Q: What does r²SCAN give for Ag5 Hf2 Zr2 in I4/mmm (non-spin-polarized)?
A: The mean atomic volume is 19.7 A^3/atom.

Task: estimate the r²SCAN+rVV10, from the Fermi surface result for Ag2 Sr2 Te1 in R-3m.
Answer: mean intraband plasma frequency 3.34 eV

Task: estimate the GGA-PBEsol result for the (110) Pb4 Se5 Sn1 surface in I4/mmm (9.1 Å thick film).
Answer: computed band gap 0.49 eV

Q: What does PET-OMAD-S (machine-learned potential) give for rock-salt TaC (P = 2 GPa)?
A: The VRH shear modulus G is 158.4 GPa, the E_Hill is 407.2 GPa, the elastic modulus C11 is 682.0 GPa, the elastic modulus C12 is 132.7 GPa, the elastic modulus C44 is 107.8 GPa and the Poisson's ratio (Hill) is 0.285.
Experimentally, TaC (B1, Fm-3m) at ambient pressure has a C11 of 595 GPa (single crystal, ultrasonics), a C12 of 150 GPa (single crystal, neutron data) and a C44 of 190 GPa (single crystal, neutron data). Experimentally, TaC (Fm-3m) at ambient pressure has a shear modulus of 216 GPa (room-temperature experiment of Brown et al. 1966) and a Poisson's ratio of 0.24 (298 K). Experimentally, TaC (face-centered cubic, Fm-3m) at ambient pressure has a Young's modulus of 537 GPa.

Q: What does r²SCAN give for NbO2I in Pnma?
A: The high-frequency dielectric constant is 6.34.

Q: What does r²SCAN give for Al8 Fe9 Gd2 in R-3m?
A: The mean atomic volume is 14.7 A^3/atom.

Task: estimate the r²SCAN+rVV10 result for CuAu-ordered AgInSe2 in P-4m2.
Answer: shear modulus G 12 GPa and elastic modulus 34 GPa

Q: What does r²SCAN give for B2 Bi1 La1 O6 in P1?
A: The net spin moment is 0.00 μB/atom.

Task: estimate the DFT-LDA result for C1 Ru6 Sc2 in Fm-3m.
Answer: ΔEf -0.19 eV per atom

Task: estimate the GGA-PBE result for half-Heusler VRuSb.
Answer: net spin moment 0.00 μB/atom

Q: What does MACE-MPA-0 (machine-learned potential) give for C4 Nb2 Ta1 W1 in P4/mmm?
A: The mean atomic volume is 11.1 A^3/atom.

Q: What does r²SCAN give for Cu1 Ge1 Sr1 in P-6m2?
A: The net spin moment is 0.00 μB/atom.

Q: What does r²SCAN give for Ba2Sr(PO4)2 in R-3m?
A: The ΔEf is -3.15 eV per atom.

Task: estimate the VASP (PBEsol with hybrid band edges) result for GaSb doped to 10^19.6 cm⁻³ with zinc and grown at 400 °C with the anion chemical potential a fraction 0.6 of the way from the anion-poor to the anion-rich limit.
Answer: log₁₀ of the valence-band hole concentration in cm⁻³ 19.60, log₁₀(compensating charge density/cm⁻³) 14.18, log10 dopant solubility [cm^-3] 20.01 and supersaturation of the dopant -0.159 eV

Q: What does r²SCAN give for Fe4 Gd1 Y1 in R-3m?
A: The computed band gap is 0.00 eV.

Q: What does r²SCAN give for the (11-20) surface of YScAlN3 in P3m1 (8.0 Å film)?
A: The surface ionisation energy is 3.22 eV.

Q: What does r²SCAN give for ε-ZrH2 in I4/mmm (at 4 GPa)?
A: The 300 K lattice-scattering resistivity in the basal plane is 12.98 uOhm cm, the phonon-induced electrical resistivity in the c direction at 300 K is 12.78 uOhm cm, the electron-phonon coupling constant λ is 0.200 and the electronic mean free path at T = 300 K is 16.28 nm.

Q: What does r²SCAN+rVV10 give for Ca1 Cu3 O4 in Cmmm?
A: The mean atomic volume is 11.8 A^3/atom.

Task: estimate the r²SCAN+rVV10 result for As1 N1 Sr3 in Cmcm.
Answer: density 4.47 g/cm^3, E_compound − E_competing phases 123 meV per atom and energy of cohesion 3.75 eV per atom

Task: estimate the r²SCAN+rVV10 result for Li1 Te2 Y1 in I41/amd.
Answer: mean atomic volume 28.7 A^3/atom

Q: What does HSE give for C3 N4 in Cmcm?
A: The computed band gap is 2.49 eV.

Task: estimate the r²SCAN result for a (11-20) slab of In2 P1 Sb1 (≈8-Å-thick layer with the outermost P substituted by N, indices in the ordered crystal's lattice basis) (remark: doubtful).
Answer: E_vac − EF 4.53 eV

Task: estimate the r²SCAN result for O3 Sb1 V1 in R-3.
Answer: net spin moment 0.00 μB/atom

Task: estimate the DFT-LDA result for Ni3N in P6322 (remark: doubtful: it includes the strain energy of another functional's geometry).
Answer: ΔEf -0.26 eV per atom